DFT (r2SCAN) run on TiW₃ in Immm, no. 71 (remark: without LO-TO splitting) finished: maximum zone-center phonon frequency (no LO-TO splitting) = 303 1/cm
DFT (PBEsol) run on Ba2H3Br in P-3m1 (remark: without LO-TO splitting) finished: maximum zone-center phonon frequency (no LO-TO splitting) = 898 1/cm
MACE-MPA-0 (machine-learned potential) run on Mg₂CuAlS₄ in I4̄2m, no. 121 (remark: without LO-TO splitting) finished: maximum zone-center phonon frequency (no LO-TO splitting) = 402 1/cm
hybrid DFT (HSE06) run on ilmenite nickel(II) titanate, [0001] axis strained uniaxially by -0.5% (remark: not the ground state; without LO-TO splitting) finished: maximum zone-center phonon frequency (no LO-TO splitting) = 724 1/cm; vs experimental value: unstrained NiTiO3 (R-3): highest zone-centre phonon 705 cm⁻¹ (powder, Raman spectroscopy)
r2SCAN+U run on SrNi₄O₈ in R3̄m, no. 166 (remark: without LO-TO splitting) finished: maximum zone-center phonon frequency (no LO-TO splitting) = 653 1/cm
DFT (r2SCAN) run on magnesium metatitanate in P1̄, no. 2 (remark: without LO-TO splitting) finished: maximum zone-center phonon frequency (no LO-TO splitting) = 865 1/cm; vs experimental value: MgTiO3 (R-3): highest zone-centre phonon 714 cm⁻¹ (powder, 293 K, Raman spectroscopy)
MACE-MPA-0 (machine-learned potential) run on Rh₄Pt in I4/m, no. 87 (remark: without LO-TO splitting) finished: maximum zone-center phonon frequency (no LO-TO splitting) = 191 1/cm
DFT (PBEsol) run on Ta₂GaB in R3m, no. 160 (remark: without LO-TO splitting) finished: maximum zone-center phonon frequency (no LO-TO splitting) = 710 1/cm